DFT results

orthorhombic GdMnO₃ by B3LYP => computed band gap 2.6 eV; vs experimental value: optical gap 1.2 eV (roughly, taken as an indirect gap, at an unstated temperature, from a Tauc plot of absorption, on a sol-gel sample)
orthorhombic GaMg₂N₄Sb in Pmn2₁, no. 31, (001) facet, half a plane of N termination above Mg₂GaSb by r²SCAN => average surface energy of the two slab faces 1.60 J/m^2, azimuthally averaged mean surface stress (tensile > 0) -0.5 N/m